DFT results

* Sn2TeI2 [P-3m1, #164]: r2SCAN meta-GGA high-frequency dielectric constant 10.27, lowest optical phonon frequency at Γ 31 cm^-1, highest Γ-point phonon frequency including LO–TO splitting 141 cm^-1, mean wavenumber of the polar vibrational modes 31 cm^-1
* rutile (titanium dioxide): DFT (PBE) relative permittivity εr (electronic contribution, averaged over directions) 7.924, static refractive index n(0) averaged over directions 2.815 [measured: electronic permittivity = 6.34 (average over crystal directions), refractive index = 2.903 (rutile, at 589 nm, higher of two principal indices)]
* Ti2SiGe [P2/m, #10], neutral Va_Ti, 24-atom supercell, referenced to the pure elements: DFT-LDA (remark: doubtful: it includes the strain energy of another functional's geometry) formation energy 2.27 eV
* Na3PSe2S2 [Fmm2, #42]: r2SCAN meta-GGA high-frequency dielectric constant 4.35
* DyHg [Pm-3m, #221]: PET-OMat, quasi-harmonic to first order, on a structure that the potential relaxed and DFT didn't αL (directional avg., 300 K, ML potential) 15.7 ppm/°C, MLIP-predicted mean CLTE, 300 K to 1000 K 15.8 ppm/°C, MLIP-predicted mode-averaged Gruneisen parameter at room temperature 1.87, (∂P/∂T)_V at room temperature from a machine-learned interatomic potential 2.97 MPa/K, a-axis CTE at room temperature (MLIP) 15.7 ppm/°C, linear thermal expansivity parallel to b at room temperature (machine-learned force field) 15.7 ppm/°C
* Sr3Ca5Hf4O16 [C2, #5]: r2SCAN meta-GGA heat of formation -3.46 eV per atom
* Al2In2PAs2Sb [Cmmm, #65]: PET-OMat-S (machine-learned potential) θD from elastic constants 228.4 K
* Ba2AuBi4 [Amm2]: DFT (PBE) magnetic moment per atom 0.00 μB per atom
* K2AlCrF6 [Fm-3m, #225]: r2SCAN+U largest atomic magnetic moment 4.04 μ_B, spontaneous magnetization 0.41 T, lowest energy among non-FM spin configurations, referenced to FM 0.0 meV per magnetic atom
* Mg2GeO4 [Fd-3m]: DFT (PBEsol) frequency of the lowest Γ-point optical mode (negative values denote imaginary frequencies) 204.2 cm^-1, isotropic average of the lattice thermal conductivity tensor at room temperature 31.78 W/(m K), orientation-averaged phonon thermal conductivity at room temperature for isotopically pure material 33.10 W/(m K)
* hexagonal nickel selenide: DFT (PBEsol) C13 100.5 GPa, C33 202.0 GPa, C44 22.86 GPa, Poisson's ratio from the Hill-averaged bulk and shear moduli 0.397, polycrystalline P-wave velocity 4.803 km s⁻¹, transverse elastic wave velocity in the polycrystal 1.985 km s⁻¹
* KLaTi2O6 [Amm2]: DFT (PBE) calculated direct band gap 2.493 eV
* L11 PtCu [R-3m, #166], +4.5% [0001] uniaxial strain: DFT (PBE) V/N 14.3 Å³/atom
* NbVF6 [P-1, #2]: r2SCAN+U+rVV10 heat of formation -3.16 eV per atom
* Mo2O3 [R-3c]: r2SCAN+U+rVV10 calculated minimum vertical gap between the valence and conduction bands 3.42 eV
* Cs2Pb2Si4O11 [P1, #1]: r2SCAN meta-GGA volumetric mass density 4.83 g/cc, cohesive energy per atom 5.51 eV per atom